DFT results

Task: estimate the r2SCAN, against HSE06's band edges result for an interstitial Se atom (Se_i) in monoclinic LaBiO4 (C2/c, no. 15).
Answer: donor transition level below the conduction band minimum 0.56 eV, acceptor charge transition level referenced to the VBM 2.41 eV and ionization energy of the deepest defect level, measured from the nearer band edge 1.01 eV

Q: What does r2SCAN + SOC give for FeCo2 (C2/m)?
A: The magnetic anisotropy constant K is 0.17 MJ/m³, the MCA energy is 0.012 meV per magnetic atom, the κ (magnetic hardness) is 0.20, the upper bound on (BH)_max is 307 kJ/m³ and the total spin magnetisation (μ₀M_spin) is 2.29 T.

Task: estimate the HSE result for monoclinic TlBa2ReO6 (P2_1/c, no. 14).
Answer: calculated band gap Eg 2.46 eV

Q: What does r²SCAN give for V2Cu3Ga8 (I-43d)?
A: The partial DOS of V 3d states at EF per eV and V atom is 0.71, the partial DOS of Cu 3d states at EF per eV and Cu atom is 0.041, the partial DOS of Ga 4s states at EF per eV and Ga atom is 0.010 and the partial DOS of Ga 4p states at EF per eV and Ga atom is 0.13.

Task: estimate the r2SCAN+rVV10 result for Sb(0001) on YVO4(100) (zircon type).
Answer: interfacial spacing d 2.50 Å

Q: What does r2SCAN+U give for triclinic Cu4Mo5O17 (P-1, no. 2)?
A: The V/N is 12.0 Å³/atom.
As measured, it has a volume of 12.15 Å³/atom (diffraction).

Q: What does r2SCAN+rVV10 with HSE06 band edges give for rhombohedral RbYS2(11-20) on top of cubic Si(111), coincidence cell 3?
A: The valence band offset Ev(film) − Ev(substrate) is -2.15 eV and the conduction band offset Ec(film) − Ec(substrate) is -0.0461 eV.

Q: What does rSCAN give for orthorhombic PbGe7 (Pmm2, no. 25) (remark: doubtful: it includes the strain energy of another functional's geometry)?
A: The E_f is 0.10 eV/atom.

Task: estimate the r²SCAN result for monoclinic Tb4Fe3B6 (C2/m, no. 12).
Answer: E_f -0.39 eV/atom

Q: What does r2SCAN+U+rVV10 give for Rb2TlTiI6 (P-1)?
A: The calculated smallest direct gap is 1.76 eV and the calculated electronic band gap Eg with SOC included is 1.61 eV.

Task: estimate the r²SCAN result for orthorhombic Ca5VN5 (Pbcm, no. 57) (T = 300 K).
Answer: cubic anharmonic force as a percentage of the harmonic force at classical thermal displacements 14, Γ_4ph as a percentage of Γ_total for heat-carrying phonons 5 and percentage of lattice thermal conductivity from wave-like tunnelling 15

Task: estimate the SOGGA result for monoclinic Cu2Ni2TeO6 (C2/m, no. 12).
Answer: N(E) within ~0.4 eV of EF 0.295 states/eV per atom, spin polarization near the Fermi level 2.88 % and highest spin moment of any atom 1.456 μ_B